Task: estimate the BEEF-vdW result for CaMg5ZnCu [C2/c] (remark: doubtful: it includes the strain energy of another functional's geometry).
Answer: formation energy -0.09 eV per atom

Q: What does DFT (PBEsol) give for NaBiSn2O6 [P4/mmm]?
A: The formation energy is -1.53 eV per atom.

Task: estimate the r²SCAN+rVV10 result for Cs2OsBr2F4 [Fmmm].
Answer: formation energy -2.07 eV per atom

Q: What does r2SCAN meta-GGA give for Sc2Ni [C2/m]?
A: The formation energy is -0.32 eV per atom.

Q: What does PET-OMat-S+D3(BJ) (machine-learned potential) give for GaAl2B2As5 [R3m]?
A: The formation energy is -0.04 eV per atom.

Q: What does r2SCAN meta-GGA give for calciolangbeinite (K2Ca2(SO4)3) [P212121]?
A: The formation energy is -2.26 eV per atom.

Task: estimate the r2SCAN meta-GGA result for Ta4InB4 [Cmcm].
Answer: formation energy -0.70 eV per atom

Task: estimate the r2SCAN meta-GGA result for Mn2GeS4 [I-42m] (remark: doubtful: it relaxed to a cell whose proportions differ from the given one's by over 8%).
Answer: formation energy -0.84 eV per atom

Task: estimate the BEEF-vdW result for SrAuP [P-6m2].
Answer: formation energy -0.90 eV per atom

Q: What does r2SCAN meta-GGA give for La2RuAg [P4/mmm]?
A: The formation energy is -0.25 eV per atom.

Q: What does BEEF-vdW give for PbZnTe2 [P4/mmm]?
A: The formation energy is 0.00 eV per atom.

Q: What does DFT (PBEsol) give for TaPd3Rh5 [Imm2]?
A: The formation energy is -0.23 eV per atom.

Task: estimate the r2SCAN meta-GGA result for Ni7InS16 [R-3].
Answer: formation energy -0.41 eV per atom

Q: What does r²SCAN+D3(BJ)-ATM give for Sc4In2YN7 [R3m]?
A: The formation energy is -1.54 eV per atom.

Task: estimate the r²SCAN+rVV10 result for Y6Ge2AsSe3 [C2/m].
Answer: formation energy -1.79 eV per atom

Q: What does r²SCAN+D3 give for monoclinic CrCl3 (remark: D3 may have made this false)?
A: The formation energy is -1.59 eV per atom.
Experiment gives it a formation enthalpy of -570.3 kJ/mol (monoclinic, 298 K).

Q: What does r2SCAN meta-GGA give for CsHf2V3O12 [P213]?
A: The formation energy is -2.99 eV per atom.

Task: estimate the HSE06 hybrid DFT result for Co2AlSi [Fm-3m].
Answer: formation energy -0.52 eV per atom

Task: estimate the r2SCAN meta-GGA result for YOF [P-4].
Answer: formation energy -4.18 eV per atom
Experiment gives YOF (R-3m) a formation enthalpy of -1235 kJ/mol, or -4.266 eV/atom (powder, 298 K, oxide melt drop solution calorimetry).

Q: What does MACE-MPA-0 (machine-learned potential) give for Nb2CrFe [Fm-3m]?
A: The formation energy is -0.01 eV per atom.

Task: estimate the WC result for LuCu2 [Fd-3m].
Answer: formation energy -0.20 eV per atom

Q: What does r2SCAN meta-GGA give for HfCo2Ga [Pm-3m] (remark: doubtful: it includes the strain energy of another functional's geometry)?
A: The formation energy is -0.36 eV per atom.

Task: estimate the PET-OMat-S (machine-learned potential) result for In2Ga2Al2N3AsP2 [P1].
Answer: formation energy -0.27 eV per atom

Task: estimate the r²SCAN+U result for fresnoite-type Cs2V3O8.
Answer: formation energy -2.47 eV per atom